DFT results

* Rb2TlSn3F9 (P31m): PBEsol net magnetic moment μ 0.00 μB/atom
* RbTlTa2O6 (Fm-3m): HSEsol computed energy gap 1.63 eV
* titanium(III) nitride (Pm-3m): r2SCAN maximum local magnetic moment 0.35 μ_B, magnetization 0.15 T, magnitude of the spin polarization at the Fermi level 23 %, ferromagnetic stabilization energy relative to the lowest competing magnetic order 19 meV per magnetic atom
* lead monotelluride (P63/mmc): r2SCAN+rVV10 ΔE_f -0.47 eV per atom; vs experiment: PbTe (Fm-3m): formation enthalpy -70.6 kJ/mol (at 298 K)
* YScN2 (P4/mmm): SevenNet-0 (machine-learned potential) G_H 99.91 GPa, E_Hill 254.5 GPa, C11 321.8 GPa, C12 121.4 GPa, C13 121.5 GPa, C33 314.9 GPa
* Ag2InGa (P4/mmm): PBEsol intraband plasma frequency ω_p (isotropic average) 9.001 eV, in-plane Drude plasma frequency 9.158 eV, ω_p ∥ c 8.680 eV, direction-averaged resistivity scaling figure of merit (ρ_0λ) 8.092 10⁻¹⁶ Ω m², ρ_0λ within the basal plane 7.732 10⁻¹⁶ Ω m², ρλ figure of merit for c-axis transport 8.924 10⁻¹⁶ Ω m²
* zinc-blende AlAs (F-43m): PBE volume 23.6 Å³/atom; vs experiment: volume 22.67 Å³/atom (diffraction)
* titanium monoaluminide (P4/nmm), superlattice with 2/2 periodicity: PBEsol ρλ figure of merit for c-axis transport 11.64 10⁻¹⁶ Ω m²